α-magnesium antimonide, biaxial ε_∥ = +1.5%, (0001) plane by r²SCAN → lattice constant a 4.636 Å, lattice constant c 7.186 Å, density 3.928 g/cm³, mean distance to the nearest neighbour 2.906 Å, shortest distance from Sb to its first shell of neighbours 2.847 Å, longest distance from Sb to its first shell of neighbours 3.142 Å [measured: unstrained Mg3Sb2 (D5_2, P-3m1): a = 4.573, c = 7.229 Å; unstrained Mg3Sb2 (α, P-3m1): density 4.088 g/cm³]
CrRu3Si3Te (R3, no. 146) by r²SCAN → formation energy -0.23 eV per atom
PbTiS3 (lead titanium sulfide) (P2_1/c, no. 14) by r²SCAN → density 5.26 g/cm³, cohesive energy 4.42 eV/atom [measured: PbTiS3 (tetragonal): density 5.6 g/cm³ (experimental density)]
3R-molybdenum ditelluride (R3m, no. 160), nanosheet, 2L by rev-vdW-DF2 → cleavage energy 0.37 J/m²
rutile ruthenium dioxide, +3% equibiaxial strain in (001), other strain components zero by GGA-PBEsol → resistivity times mean free path, ρλ (along c) 11.04 10⁻¹⁶ Ω m², energy relative to the unstrained cell 31.11 meV/atom, mean in-plane stress, positive in tension 14.99 GPa
YPaAl2C3 (yttrium protactinium aluminum carbide) (Cm, no. 8) by r²SCAN → volume 14.4 Å³ per atom
antiperovskite Ca3PbO (Pm-3m) by r²SCAN with spin-orbit coupling → inversion energy by r2SCAN (negative if inverted) -0.19 eV
rhombohedral CH3NH3GeCl3 by HSE06 → theoretical least direct gap 3.50 eV
Y2Co9Ni6Cu2 (R-3m) by r²SCAN → density 8.28 g/cm³, energy above competing phases 36 meV/atom, cohesive energy 4.67 eV/atom, states at Fermi level 0.51 per eV per atom
MgCdGeO4 (Pnma, no. 62), temperature: 300 by Boltzmann equation in PET-MAD, on a structure that the potential relaxed and DFT didn't → mean lattice thermal conductivity at 300 K by the Boltzmann equation in a learned potential 2.68 W/(m K), lattice thermal conductivity in its best direction at 300 K by the Boltzmann equation in a learned potential 3.17 W/(m K), lattice thermal conductivity in its worst direction at 300 K by the Boltzmann equation in a learned potential 1.98 W/(m K), ratio of the best direction's lattice thermal conductivity to the worst's at 300 K by the Boltzmann equation in a learned potential 1.60, mean lattice thermal conductivity with one isotope of each element at 300 K by the Boltzmann equation in a learned potential 2.71 W/(m K), mean width of the phonons, as a share of their frequency, at 300 K by the Boltzmann equation in a learned potential 4.0 %
SmMgScO4 (samarium magnesium scandium oxide) (Pnma, no. 62) by r²SCAN → volume 11.7 Å³ per atom
HfSTe (P3m1, no. 156), As_Te, sublattice concentration 1/9 by PBE+D3(BJ) → lattice constant a 3.721 Å, lattice constant c 6.240 Å, mean distance from the doped site to its 3 nearest neighbours 2.659 Å, change in volume per atom -0.921 %
Ba-Sn compound BaSn4 (P6/mmm, no. 191) by r²SCAN → density 6.44 g/cm³, energy above competing phases 82 meV/atom, cohesive energy 3.35 eV/atom, states at Fermi level 0.42 per eV per atom
CdCuSi (cadmium copper silicide) (P6_3/mmc, no. 194) by GGA-PBE → density of states within about 0.2 eV of the Fermi level 0.387 states/eV per atom
brucite MgH2O2, +1% uniaxial deformation along [11-20] by PBE+D3(BJ) → shear modulus (Hill average) 42.96 GPa, Young's modulus (Hill average) 102.6 GPa, energy relative to the unstrained cell 0.296 meV/atom, uniaxial stress, positive in tension 1.474 GPa, Poisson's ratio (Hill average) 0.194 [measured: unstrained MgH2O2 (P-3m1): shear modulus 33.4 GPa (Brillouin elastic constants)]
K2NaScP2 (potassium sodium scandium phosphide) (Ibam, no. 72) by HSE06 → theoretical band gap 2.11 eV
Rb2K7Cl9 (rubidium potassium chloride) (Amm2, no. 38) by PET-MAD, harmonic (on a structure that the potential relaxed and DFT didn't) → lowest optical phonon at Γ (negative if imaginary) by a learned potential 21 cm⁻¹, highest phonon at Γ without the LO shift by a learned potential 184 cm⁻¹, lowest phonon among the waves that double the cell (negative if imaginary) by a learned potential 1 cm⁻¹, most imaginary phonon (negative, or 0 if there is none) by a learned potential 0 cm⁻¹, top of the phonon spectrum by a learned potential 199 cm⁻¹, mean phonon frequency by a learned potential 112 cm⁻¹
Na2CaMgF6 (sodium calcium magnesium fluoride) (R3, no. 146) by r²SCAN0 → theoretical band gap 10.33 eV
ordered SnS1.5Se0.5 (P3m1, no. 156), biaxial ε_∥ = -1%, (0001) plane by LDA → theoretical smallest direct gap 0.867 eV
WCoP2 (tungsten cobalt phosphide) (P6_3/mmc, no. 194) by linear response in PBEsol → electron-phonon coupling λ 0.44
NbTa2 (P-3m1) by GGA-PBEsol → resistivity times mean free path, ρλ (mean over directions) 5.426 10⁻¹⁶ Ω m², resistivity times mean free path, ρλ (in the basal plane) 5.535 10⁻¹⁶ Ω m², resistivity times mean free path, ρλ (along c) 5.219 10⁻¹⁶ Ω m², Poisson's ratio (Hill average) 0.359, longitudinal speed of sound in a polycrystal 4.441 km/s, transverse speed of sound in a polycrystal 2.081 km/s
Ba-Ni-Sn compound BaNiSn3 (I4mm, no. 107), (112) facet, NSP calculation by GGA-PBE → surface energy 0.57 J/m²
Ta2WOs5B2 (P4/mbm) by GGA-PBE → density 18.57 g/cm³, energy above competing phases 36 meV/atom, cohesive energy 8.24 eV/atom, states at Fermi level 0.23 per eV per atom
AlB2-type scandium diboride, under an applied pressure of 3 GPa by RPBE → density of states within about 0.2 eV of the Fermi level 0.299 states/eV per atom, mean Fermi velocity 6.087 10⁵ m/s